First-principles data

Task: estimate the r2SCAN+rVV10 result for BiSe₂SiY₄ (P2/m).
Answer: energy above hull 62 meV/atom, cohesive energy 5.32 eV/atom, states at Fermi level 0.25 per eV per atom, unenhanced Sommerfeld coefficient 4.72 mJ/(mol K²), density 5.98 g/cm³ and formation energy with spin-orbit coupling -1.549 eV/atom

Task: estimate the r2SCAN+rVV10 result for K₈Po₆Sr (I4̄2m).
Answer: energy above hull 14 meV/atom, cohesive energy 2.71 eV/atom, states at Fermi level 0.32 per eV per atom, unenhanced Sommerfeld coefficient 11.2 mJ/(mol K²), density 4.56 g/cm³ and formation energy with spin-orbit coupling -1.041 eV/atom

Task: estimate the DFT-r2SCAN result for Ho₂Ni₂Sn (P4/mbm) (remark: 4f levels left out).
Answer: energy above hull 20 meV/atom, states at Fermi level 0.54 per eV per atom, unenhanced Sommerfeld coefficient 6.40 mJ/(mol K²), density 9.78 g/cm³ and formation energy with spin-orbit coupling -0.615 eV/atom

Q: What does DFT-r2SCAN give for MoNbNi₆ (Pmm2)?
A: The energy above hull is 0.0 meV/atom, the cohesive energy is 5.17 eV/atom, the states at Fermi level is 0.67 per eV per atom, the unenhanced Sommerfeld coefficient is 12.64 mJ/(mol K²) and the density is 9.53 g/cm³.

Q: What does DFT-r2SCAN give for O₈Ta₃ (Pmma)?
A: The energy above hull is 91 meV/atom, the cohesive energy is 7.10 eV/atom, the states at Fermi level is 0.24 per eV per atom, the unenhanced Sommerfeld coefficient is 6.2 mJ/(mol K²), the density is 7.54 g/cm³ and the formation energy with spin-orbit coupling is -2.856 eV/atom.

Task: estimate the DFT-r2SCAN result for NbPdSn (P6₃/mmc).
Answer: energy above hull 98 meV/atom, cohesive energy 4.89 eV/atom, states at Fermi level 0.85 per eV per atom, unenhanced Sommerfeld coefficient 6.00 mJ/(mol K²), density 9.84 g/cm³ and formation energy with spin-orbit coupling -0.289 eV/atom

Q: What does r2SCAN+rVV10 give for SrPdAgSb2 (I-4m2)?
A: The energy above hull is 68 meV/atom, the cohesive energy is 3.66 eV/atom, the states at Fermi level is 0.24 per eV per atom, the unenhanced Sommerfeld coefficient is 2.85 mJ/(mol K²), the density is 7.40 g/cm³ and the formation energy with spin-orbit coupling is -0.624 eV/atom.

Task: estimate the DFT-r2SCAN result for B₃NbY (P2₁/m).
Answer: energy above hull 7 meV/atom, cohesive energy 6.57 eV/atom, states at Fermi level 0.24 per eV per atom, unenhanced Sommerfeld coefficient 2.80 mJ/(mol K²) and density 5.83 g/cm³

Task: estimate the DFT-r2SCAN result for La5Sc (Cmmm).
Answer: energy above hull 35 meV/atom, cohesive energy 3.91 eV/atom, states at Fermi level 1.16 per eV per atom, unenhanced Sommerfeld coefficient 16.38 mJ/(mol K²) and density 5.75 g/cm³

Q: What does DFT-r2SCAN give for Cu₂FePd₃ (Cmmm)?
A: The energy above hull is 6 meV/atom, the cohesive energy is 4.28 eV/atom, the states at Fermi level is 0.47 per eV per atom, the unenhanced Sommerfeld coefficient is 6.60 mJ/(mol K²) and the density is 10.34 g/cm³.

Task: estimate the DFT-r2SCAN result for Co4NiPt3 (Immm).
Answer: energy above hull 20 meV/atom, cohesive energy 5.18 eV/atom, states at Fermi level 0.77 per eV per atom, unenhanced Sommerfeld coefficient 14.64 mJ/(mol K²), density 14.4 g/cm³ and formation energy with spin-orbit coupling -0.101 eV/atom

Q: What does DFT-r2SCAN give for Ca2Mg6Sn3 (P-62m)?
A: The energy above hull is 108 meV/atom, the cohesive energy is 2.52 eV/atom, the states at Fermi level is 0.27 per eV per atom, the unenhanced Sommerfeld coefficient is 7.2 mJ/(mol K²), the density is 3.26 g/cm³ and the formation energy with spin-orbit coupling is -0.318 eV/atom.

Task: estimate the r2SCAN+rVV10 result for SSn (Amm2).
Answer: energy above hull 96 meV/atom, cohesive energy 3.70 eV/atom, states at Fermi level 0.04 per eV per atom, unenhanced Sommerfeld coefficient 0.20 mJ/(mol K²), density 4.88 g/cm³ and formation energy with spin-orbit coupling -0.417 eV/atom
In the lab, SSn (Pnma) shows a cohesive energy of 682 kJ/mol (heats of formation) and a density of 5.08 g/cm³ (288 to 298 K). In the lab, SSn (orthorhombic, Pnma) shows a formation enthalpy of -101 kJ/mol.

Task: estimate the DFT-r2SCAN result for Ag₂AuZn (P4/mmm).
Answer: energy above hull 33 meV/atom, cohesive energy 2.75 eV/atom, states at Fermi level 0.28 per eV per atom, unenhanced Sommerfeld coefficient 2.64 mJ/(mol K²), density 12.01 g/cm³ and formation energy with spin-orbit coupling -0.096 eV/atom

Q: What does DFT-r2SCAN give for CoGaSr (C2/m)?
A: The energy above hull is 157 meV/atom, the cohesive energy is 3.30 eV/atom, the states at Fermi level is 0.42 per eV per atom, the unenhanced Sommerfeld coefficient is 2.94 mJ/(mol K²) and the density is 5.09 g/cm³.

Q: What does DFT-r2SCAN give for La₄MgZn₂ (R3̄m)?
A: The energy above hull is 76 meV/atom, the cohesive energy is 3.07 eV/atom, the states at Fermi level is 1.02 per eV per atom, the unenhanced Sommerfeld coefficient is 16.87 mJ/(mol K²) and the density is 5.69 g/cm³.

Q: What does DFT-r2SCAN give for Pd6Au2BP (R-3)?
A: The energy above hull is 63 meV/atom, the cohesive energy is 4.36 eV/atom, the states at Fermi level is 0.29 per eV per atom, the unenhanced Sommerfeld coefficient is 6.9 mJ/(mol K²), the density is 11.8 g/cm³ and the formation energy with spin-orbit coupling is -0.255 eV/atom.

Q: What does DFT-r2SCAN give for Sc8As4PS3 (R-3m)?
A: The energy above hull is 7 meV/atom, the cohesive energy is 5.33 eV/atom, the states at Fermi level is 0.33 per eV per atom, the unenhanced Sommerfeld coefficient is 12.6 mJ/(mol K²) and the density is 4.24 g/cm³.

Task: estimate the r2SCAN+rVV10 result for MgSc5Se8 (F-43m).
Answer: energy above hull 78 meV/atom, cohesive energy 5.01 eV/atom, states at Fermi level 0.41 per eV per atom, unenhanced Sommerfeld coefficient 13.6 mJ/(mol K²) and density 4.21 g/cm³

Q: What does DFT-r2SCAN give for BaCo₂Ga₃ (Cmcm)?
A: The energy above hull is 46 meV/atom, the cohesive energy is 3.64 eV/atom, the states at Fermi level is 0.51 per eV per atom, the unenhanced Sommerfeld coefficient is 7.20 mJ/(mol K²) and the density is 7.15 g/cm³.

Task: estimate the DFT-r2SCAN result for FeNi₆Zn₅ (Cmmm).
Answer: energy above hull 20 meV/atom, cohesive energy 3.54 eV/atom, states at Fermi level 0.35 per eV per atom, unenhanced Sommerfeld coefficient 10.0 mJ/(mol K²) and density 8.81 g/cm³

Q: What does DFT-r2SCAN give for Ba₂Pd₆SbSn (C2/m)?
A: The energy above hull is 39 meV/atom, the cohesive energy is 4.11 eV/atom, the states at Fermi level is 0.42 per eV per atom, the unenhanced Sommerfeld coefficient is 9.9 mJ/(mol K²), the density is 7.97 g/cm³ and the formation energy with spin-orbit coupling is -0.660 eV/atom.

Q: What does DFT-r2SCAN give for A-site-ordered perovskite CaCu₃O₁₂Ru₄?
A: The energy above hull is 5 meV/atom, the cohesive energy is 4.93 eV/atom, the states at Fermi level is 0.31 per eV per atom, the unenhanced Sommerfeld coefficient is 14.4 mJ/(mol K²) and the density is 6.75 g/cm³.
Experiment gives it a Sommerfeld coefficient of 92 mJ/(mol K²) (above 2 K, from the low-temperature heat capacity, on a polycrystal).

Task: estimate the DFT-r2SCAN result for Ge₃Zr (Cmcm).
Answer: energy above hull 99 meV/atom, cohesive energy 4.70 eV/atom, states at Fermi level 0.24 per eV per atom, unenhanced Sommerfeld coefficient 2.24 mJ/(mol K²) and density 6.99 g/cm³